* SnZnKCs (P2$_1$/m), 119Sn Mössbauer spectroscopy: r2SCAN meta-GGA isomer shift against CaSnO3 or SnO2 (Sn) 1.97 mm/s, quadrupole splitting (Sn) 0.19 mm/s, field gradient Vzz (Sn) -2.24 ×10²¹ V/m², field gradient's asymmetry (Sn) 0.35
* Sr$_2$Ba$_2$P$_2$O (I4/mmm): r²SCAN+rVV10 and r²SCAN mean longitudinal polar phonon 30 meV
* VTlO$_3$ (Pbcm), (010) slab: r²SCAN+U+rVV10 surface energy 0.4 J/m²
* C$_{11}$H$_9$NO$_4$ (P2$_1$): r²SCAN+rVV10 energy above hull 194 meV/atom, cohesive energy 5.23 eV/atom, density 1.56 g/cm³
* GaIr$_2$Hf (Fmmm): DFT (PBEsol) density of states within about 0.4 eV of the Fermi level 0.236 states/eV per atom
* MnNi$_2$SbO$_6$ (P1): HSE06 hybrid DFT sizes of the largest moments within atomic spheres (Mn) 3.35 μB, sizes of the largest moments within atomic spheres (Ni) 1.70 μB
* MgZnSe2 (Pmc21), (010) surface, 14.2 Å film: r²SCAN+D3(BJ)+SOC (remark: doubtful: it includes the strain energy of another functional's geometry) surface energy 0.6 J/m²
* Zn$_2$CaSrSi$_2$ (P-3m1): r2SCAN meta-GGA field gradient Vzz (Sr) -1.46 ×10²¹ V/m², field gradient's asymmetry (Sr) 0.00, quadrupole coupling size (Sr) 10.8 MHz, highest NQR line (Sr) 1.79 MHz, field gradient Vzz (Ca) -0.17 ×10²¹ V/m², field gradient's asymmetry (Ca) 0.00
* Pt$_8$CaP$_2$ (C2/m): r2SCAN meta-GGA shear modulus 55.4 GPa, Young's modulus 152 GPa, Poisson ratio 0.37, density 15.5 g/cm³, hydrostatic bulk modulus 195 GPa, universal anisotropy index 0.26
* Zr3TiO8 (I-42m), N on O's site, site 8i at 0.22 0.22 0.41, in the growth that favours it most: r²SCAN with HSE06 band edges formation energy with Fermi level in mid gap 1.88 eV
* TiKO$_6$I (P312): DFT-LDA (remark: doubtful) hole mass (harmonic mean over directions) 5.385 m_e
* Ti$_2$GaLiO$_6$ (Cm): r2SCAN meta-GGA electronic permittivity 4.63, lowest optical vibration at Γ 126 cm⁻¹, highest vibration at Γ, with the longitudinal shift 861 cm⁻¹, lowest polar vibration 126 cm⁻¹, static birefringence 1.90
* Sn(100) coating on TaN-terminated Ta$_2$N(−12−11): r²SCAN+rVV10 work of separation 2.33 J/m², contact angle 0 degrees, spacing 2.34 Å
* glassy In$_2$O$_3$-HfO$_2$ (43.8 mol% HfO$_2$, balance In$_2$O$_3$): r²SCAN+rVV10 (remark: a learned potential made the glass) mean Born charge (Hf) 4.91 e, mean Born charge (In) 3.32 e, mean Born charge (O) -2.30 e
* SrTaRh2 (P4/mmm): r2SCAN meta-GGA states at Fermi level with spin-orbit coupling 0.82 per eV per atom
* AuCu$_3$La$_3$ (Imm2): r2SCAN meta-GGA mean Bader charge (La) 1.26 e, mean Bader charge (Cu) -0.85 e, mean Bader charge (Au) -1.24 e
* AgAu3Zn4 (R-3m): r2SCAN meta-GGA absorption of a small sphere in water (400 to 700 nm) 18 μm²/μm³, absorption of a small sphere in water (700 to 1350 nm) 1.1 μm²/μm³
* Al$_2$MgB$_{28}$ (P1): r2SCAN meta-GGA elastic constant (C45) 4.3 GPa, elastic constant (C46) 9.1 GPa, elastic constant (C56) 26.0 GPa
* In3AlSb4 (P-43m), electrons: r²SCAN + SOC (remark: The undoped crystal's own electrons and holes change the coefficient by 10 μV/K or more up to 10¹⁸ per cm³ at 900 K, and the second set's often at heavier doping and lower temperature too. Those values hang on the gap, and on giving electrons and holes the same relaxation time. r2SCAN usually makes a gap too narrow. HSE06 gives these bands a gap of 0.60 eV) Seebeck coefficient at 600 K (doping 1e+18 per cm³) -205 μV/K, Seebeck coefficient at 600 K (doping 1e+19 per cm³) -132 μV/K, Seebeck coefficient at 600 K (doping 1e+20 per cm³) -115 μV/K
* InAlS3 (Cmc21), at 600 K: r²SCAN+rVV10 median speed (heat carriers along the worst direction) 1.7 km/s, median lifetime (heat carriers along the worst direction) 38 ps
* SrC2 (C2/m): DFT (PBEsol) volume 19 Å³ per atom; vs expt.: SrC2 (I4/mmm): volume = 19.09 Å³/atom (diffraction)
* MoCu$_2$Te$_4$ (I-42m), p-type conduction: HSE06 + SOC Seebeck coefficient at 900 K (doping 1e+18 per cm³) 285 μV/K, Seebeck coefficient at 900 K (doping 1e+19 per cm³) 403 μV/K, Seebeck coefficient at 900 K (doping 1e+20 per cm³) 242 μV/K, Seebeck coefficient at 900 K (doping 1e+21 per cm³) 105 μV/K
* Tl4CeSe4 (C2/m): r²SCAN+rVV10 mean Bader charge (Tl) 0.49 e, mean Bader charge (Ce) 1.83 e, mean Bader charge (Se) -0.95 e
* Ni$_5$Sc$_4$Sr (P4/mmm), (110) slab, 6.8 Å film: DFT (PBEsol) surface energy 1.2 J/m²
* GaNi$_2$Ho$_6$ (Immm): r2SCAN meta-GGA density 9.15 g/cm³, energy above competing phases 2 meV/atom, states at Fermi level 0.80 per eV per atom
* AlGa$_4$Pd$_3$Y$_2$ (P-4m2): r2SCAN meta-GGA mean Bader basin volume (Y) 16.1 Å³, mean Bader basin volume (Pd) 22.7 Å³, mean Bader basin volume (Ga) 18.1 Å³, mean Bader basin volume (Al) 10.9 Å³
* SnZr$_4$MgC$_2$ (P-6m2): r2SCAN meta-GGA resistivity times mean free path along worst axis 75.5 ×10⁻¹⁶ Ω m²
* pyrochlore Sn$_2$Tm$_2$O$_7$: r2SCAN meta-GGA mean Bader basin volume (Tm) 12.4 Å³, mean Bader basin volume (Sn) 9.9 Å³, mean Bader basin volume (O) 13.1 Å³
* Hg$_2$MgTl$_3$F$_9$ (P-3m1): r²SCAN + SOC valence spin splitting 0.00 meV, valence spin splitting coefficient α 0.00 eV Å, conduction spin splitting 0.00 meV, conduction spin splitting coefficient α 0.00 eV Å
* CdSnBr4 (C2/m): r²SCAN+rVV10 shifted to the HSE06 gap onset of direct absorption at 1 per μm 3.50 eV, theoretical onset above band gap 0.54 eV, onset of direct absorption at 10 per μm 3.76 eV, direct absorption at 589 nm 0.00 per μm, efficiency of an ideal solar cell 0.5 μm thick by direct absorption 1.1 %
* Pt$_2$Si(112) [I4/mmm]/ZnSe(110) [F-43m]: r²SCAN+rVV10 (remark: this method failed a lab check: work of separation) work of separation 1.16 J/m²
* RuCuZn4 (Cmmm): r2SCAN meta-GGA absorption of a small sphere in water (400 to 700 nm) 21 μm²/μm³, absorption of a small sphere in water (700 to 1350 nm) 6.8 μm²/μm³